[r²SCAN+rVV10] Sc2Sn3Br12 in No. 230: enthalpy of formation = -1.33 eV/atom
[r²SCAN with HSE06 band edges] Th2O(PO4)2 in Cmce, F on O's site, site 4a at 0 0 0 (remark: further charges may be stable): unpaired electron count at charge +1 = 0.00, unpaired electron count at charge 0 = 1
[r²SCAN] SrAgGe in No. 187: unscreened plasma energy of the conduction electrons = 4.46 eV, smallest eigenvalue of the unscreened plasma frequency tensor = 3.67 eV, lowest bulk plasmon energy = 2.18 eV, width of the transparency window above the plasmon = 0.00 eV, percentage of solar radiation absorbed by an opaque slab = 46 %
[SOGGA] CuIrGeS4 in No. 74: enthalpy of formation = -0.50 eV/atom
[r²SCAN+rVV10] IrHCl4 in No. 15: per-atom electron population of the occupied Ir(5d) states = 7.4, occupied Ir 5d band centre relative to the VBM = -2.40 eV, per-atom electron population of the occupied H(1s) states = 0.5, occupied H 1s band centre relative to the VBM = -6.83 eV, per-atom electron population of the occupied Cl(3p) states = 5.3, occupied Cl 3p band centre relative to the VBM = -3.64 eV
[r²SCAN] Sc6SbAs2Te3 in No. 12: computed band-gap energy = 0.00 eV
[r²SCAN] CaIrZn11 in No. 12: density of states at the Fermi level with spin-orbit coupling = 0.36 per eV per atom, spin-orbit-corrected cohesive energy E_coh = 2.11 eV/atom
[PET-OMAD-S (machine-learned potential)] AgAu3In8 in No. 221: compression modulus = 64 GPa
[PBEsol with the coupling to phonons] ThGeSe in No. 139: electronic specific heat coefficient γ = 2.48 mJ/(mol K²)
[r²SCAN] Pd4AuCuSn4 in Pm, +2.4% uniaxial strain along [010]: a-axis length = 5.511 angstrom, lattice parameter b = 4.565 angstrom, c = 7.583 angstrom, density = 10.11 g/cc, mean nearest-neighbour distance = 2.651 angstrom, minimum distance from Pd to its nearest neighbors = 2.568 angstrom
[r²SCAN] SrPd2Sb2 in No. 11, Sb-121 Mossbauer data: ⟨δ⟩ relative to InSb = 0.23 mm/s
[r²SCAN+rVV10] trigonal CaCd2As2(0001)/tetragonal Rb2CaH4(001) interface: ideal work of separation (W_sep) = 0.49 J m-2, closest atomic contact across the interface = 2.03 angstrom, interfacial dipole energy = 2.78 eV
[r²SCAN+rVV10] K3SbTe3Se in R3m: G-modulus = 6 GPa, Young's modulus = 16 GPa
[r²SCAN] Pd3Cu2Au3 in No. 71: stiffness coefficient c44 = 68.4 GPa, stiffness coefficient c55 = 78.2 GPa, stiffness coefficient c66 = 64.9 GPa
[r²SCAN] LaAl2Ge2 in P-3m1: volume = 22.4 Å3/atom; vs lab value: volume 22.43 Å³/atom (diffraction)
[AMSET without the carriers' screening of phonons (r²SCAN's bands fitted to HSE06's, with spin-orbit coupling)] MgHgZn2Se4 in No. 121: ratio of POP to total scattering rate for electrons in the pristine crystal at T = 600 K = 97 %, best-to-worst-axis S²σ ratio at 600 K from AMSET, at the electron concentration that maximizes the best-axis S²σ = 1.1, peak n-type thermoelectric power factor S²σ at 600 K along the most favorable axis, from AMSET = 3.4 μW/(cm K²), σ (AMSET, n_e = 10¹⁹ cm⁻³, T = 600 K) = 126 S/cm, μ_e (n = 10¹⁹ cm⁻³, 600 K, AMSET) = 78 cm2/V·s
[the study of adsorption in HSE06+D4 (starting from r²SCAN's structures)] rocksalt NbC in No. 225, (100) facet: adsorption energy ΔE_H calculated with HSE06+D4 = 0.27 eV
[r²SCAN] Ti5NbPt6 in No. 65: plasma frequency = 5.10 eV, v_F,rms = 4.77 ×10⁵ m/s, product of resistivity and mean free path = 10.1 ×10⁻¹⁶ Ω m², lowest free-carrier plasma energy = 4.61 eV, maximum Drude plasma frequency = 5.94 eV, ρ_0λ along the best axis = 7.98 ×10⁻¹⁶ Ω m²
[r²SCAN+rVV10] KLiPuSe3 in No. 63: maximum sphere-projected spin moment = 4.18 μ_B
[HSE06] K2Tc3Se6 in No. 15: computed smallest direct band-gap energy E_g,dir = 1.61 eV, computed band gap including spin-orbit coupling = 1.58 eV
[HSE06] SrMg2S3 in No. 164, Sr monovacancy (remark: further charges may be stable): trap level E_t − E_v (2+/0) = 0.80 eV, trap depth E_c − E_t (2+/0) = 2.73 eV, trap level E_t − E_v (0/2−) = 0.82 eV, trap depth E_c − E_t (0/2−) = 2.72 eV
[HSE06] BaIn2O4 in No. 11, H interstitial (remark: further charges may be stable): trap level E_t − E_v (1+/1−) = 3.58 eV, trap depth E_c − E_t (1+/1−) = 0.12 eV
[r²SCAN+rVV10] Ag9Al5Zn in R3: volume = 17.6 Å3/atom
[r²SCAN] Ba2CuAu6In in No. 12: absorption cross section per unit volume of a small sphere in water from 400 to 700 nm = 27 μm²/μm³, absorption cross section per unit volume of a small sphere in water from 700 to 1350 nm = 6.0 μm²/μm³